Calculated properties

When hexagonal SnAgDy [No. 186] is calculated with DFT-r2SCAN (remark: 4f levels left out), the computed band gap E_g is 0.00 eV.

When K2Al2Si3O10 [Fdd2] is calculated with r2SCAN shifted to the HSE06 gap, the static index of refraction (electronic only) is 1.51, the ε_∞ is 2.28, the index of refraction at 589 nm is 1.52, the birefringence Δn at long wavelengths is 0.004, the birefringence value (Δn) at λ = 589 nm is 0.004 and the Abbe value is 78.

We ran DFT-r2SCAN on tetragonal Ni2TeO6 [No. 136] and found that its paramagnetic Curie temperature θ_p is 558 K.

We ran DFT-r2SCAN on ScAgAu3 [Cm] and found that its Sc–Au nearest-neighbor distance is 2.87 Å and its Ag–Au nearest-neighbor distance is 2.88 Å.

When GdBiF6 [Amm2] is calculated with DFT-r2SCAN, the total magnetic moment per atom is 0.88 μB per atom.

We ran r2SCAN+U on CoCrPaO6 [P-1] and found that its average electron effective mass is 16.00 mₑ.

We ran DFT-r2SCAN on monoclinic CuSrP2O7 [No. 14] (evaluated at temperature T = 300 K) and found that its lattice thermal conductivity κ_L is 2.3 W/(m·K), its lattice thermal conductivity without isotope scattering is 2.3 W/(m·K), its phonon thermal conductivity for a grain size of 100 nm is 1.9 W/(m·K), its thermal diffusivity of the lattice is 1.0 mm²/s, its constant-volume heat capacity is 2.23 MJ/(m³ K) and its heat-capacity-weighted anharmonic linewidth-to-frequency ratio in percent is 2.1.

When rhombohedral TiIn3Y3S8 [No. 166] is calculated with r2SCAN+rVV10, the ⟨V_Bader⟩(Y) is 14.3 Å^3, the ⟨V_Bader⟩(In) is 27.0 Å^3, the ⟨V_Bader⟩(Ti) is 9.4 Å^3 and the ⟨V_Bader⟩(S) is 29.4 Å^3.

When orthorhombic Sn2NdLi [No. 63] is calculated with DFT-r2SCAN, the Li–Sn nearest-neighbor distance is 2.51 Å and the Nd–Sn nearest-neighbor distance is 3.41 Å.

When scheelite-type yttrium vanadate [No. 88] is calculated with DFT-r2SCAN, the bulk modulus is 155 GPa. In the lab, YVO4 (I41/a) shows a bulk modulus of 138 GPa (powder, high-pressure XRD).

We ran r2SCAN+U+rVV10 on trigonal Mn2AtBr3 [No. 164] and found that its average electron effective mass is 1.80 mₑ.

We ran r2SCAN+rVV10 on orthorhombic NpGd3O4Br4 [No. 38] and found that its energy above the convex hull is 0.0 meV/atom, its cohesive energy (E_coh) is 6.07 eV/atom, its mass density is 7.46 g/cm3 and its formation energy with SOC is -3.123 eV/atom.

We ran r2SCAN with HSE06 band edges on the S vacancy (V_{S}) in trigonal lithium hexathiohypodiphosphate [No. 164] (6i site, fractional coordinates 0.44, 0.56, 0.75, growth regime where this defect forms most readily) (remark: further charges may be stable) and found that its ΔE_f(q = +2) with the Fermi energy at the VBM is -0.26 eV, its ΔE_f(q = +1) with the Fermi energy at the VBM is -0.05 eV and its ΔE_f(q = 0) with the Fermi energy at the VBM is 0.56 eV.

We ran r2SCAN+U on Mg6ZnCoO8 [P4/mmm] and found that its largest sphere-integrated spin magnetisation is 2.57 μ_B.

We ran DFT-r2SCAN on monoclinic Al4CuRu [No. 12] (ε_[100] = -3%, uniaxial) and found that its unit-cell edge length a is 8.604 Å, its b is 3.204 Å, its unit cell dimension c is 6.351 Å, its mass density is 5.520 g/cm3, its mean NN distance is 2.577 Å and its shortest center-to-vertex distance in the Cu coordination polyhedron is 2.559 Å.

When trigonal CsK2HoP2O8 [No. 164] is calculated with DFT-r2SCAN, the mean atoms-in-molecules (AIM) charge on Cs is 0.88 e, the mean atoms-in-molecules (AIM) charge on K is 0.87 e, the mean atoms-in-molecules (AIM) charge on Ho is 2.30 e, the mean atoms-in-molecules (AIM) charge on P is 3.86 e and the mean atoms-in-molecules (AIM) charge on O is -1.58 e.

We ran DFT-PBEsol on erlichmanite (osmium(IV) sulfide) and found that its cell volume per atom is 14.7 Å^3/atom. Measurements on it find a volume of 14.79 Å³/atom (diffraction).

When monoclinic ZnPSeS2 [No. 12] is calculated with rVV10 (remark: without LO-TO splitting), the highest-frequency Γ mode without LO–TO splitting is 523 cm⁻¹.

When orthorhombic Al2InNP2 [No. 44] (at 8 gigapascals) is calculated with DFT-PBEsol, the wavenumber of the lowest-lying optical phonon at the Brillouin zone centre (negative if imaginary) is 122.4 cm⁻¹, the mean κ_lat (T = 300 K) is 27.95 W/(m·K) and the Tr(κ_L)/3 at 300 K with zero isotopic mass variance is 28.01 W/(m·K).

We ran DFT-HSE06 on Te-site Sb (Sb_{Te}) in hexagonal Ta6O19Te2 [No. 176] and found that its transition level (+3/+1) above E_v is 1.49 eV, its transition level (+3/+1) below E_c is 2.84 eV, its transition level (+1/-1) above E_v is 2.13 eV and its transition level (+1/-1) below E_c is 2.21 eV.

We ran DFT-HSE06 on orthorhombic GaGe8As [No. 44] and found that its computed smallest valence-to-conduction band separation at the same k-point is 0.68 eV, its mass density is 5.23 g/cm3 and its energy above the lowest-energy combination of other phases is 35 meV/atom.

When ZrTiNbN3 [Imm2] is calculated with DFT-HSE06, the cell volume per atom is 10.6 Å^3/atom.

We ran r2SCAN with HSE06 band edges on the O vacancy (V_{O}) in orthorhombic BaGeOF4 [No. 57] (remark: further charges may be stable) and found that its ZPL (h⁺ capture at q = +1) is 3.16 eV, its reorganization energy for hole capture by the q = +1 defect is 2.50 eV, its mean phonon energy ħω for hole capture at q = +1 is 39 meV, its lower bound on the HR factor for hole capture at charge +1 is 63.4 and its classical barrier height E_b for nonradiative h⁺ capture at q = +1 is 0.04 eV.

When trigonal TaTiInO6 [No. 163] is calculated with DFT-r2SCAN, the cell volume per atom is 11.6 Å^3/atom.